compound & symmetry & case & method & result & observed \\
\hline
BaV$_{2}$(P$_{2}$O$_{7}$)$_{2}$ & P-1 & at 600 K & r²SCAN+U & lattice heat conductivity 1.9 W/m·K; isotopically pure lattice thermal conductivity 1.9 W/m·K; κ$_{ph}$ with boundary scattering for 100 nm grains 1.7 W/m·K; lattice thermal diffusivity 0.73 mm²/s; constant-volume heat capacity 2.61 MJ/(m³ K); heat-capacity-weighted relative anharmonic linewidth (% of phonon frequency) 3.4 & - \\
PtS2 & P63mc & at 300 K & r²SCAN+rVV10 & lattice heat conductivity 96 W/m·K; isotopically pure lattice thermal conductivity 99 W/m·K; κ$_{ph}$ with boundary scattering for 100 nm grains 28 W/m·K; lattice thermal diffusivity 51 mm²/s; constant-volume heat capacity 1.88 MJ/(m³ K); heat-capacity-weighted relative anharmonic linewidth (% of phonon frequency) 0.23 & PtS2 (P-3m1): thermal conductivity = 85.6 W/(m K) (film, 4 nm, in the basal plane, 295 K, optothermal Raman) \\
La$_{3}$WO$_{6}$(BO$_{3}$) & P6$_{3}$ & at 600 K & r2SCAN & a-axis lattice thermal conductivity 0.98 W/m·K; κ$_{lat}$ (b axis) 0.98 W/m·K; κ$_{L}$ along c 1.2 W/m·K & - \\
stannite copper zinc tin sulphide & - & at 600 K & r2SCAN & a-axis lattice thermal conductivity 4.2 W/m·K; κ$_{lat}$ (b axis) 4.2 W/m·K; κ$_{L}$ along c 4.0 W/m·K & - \\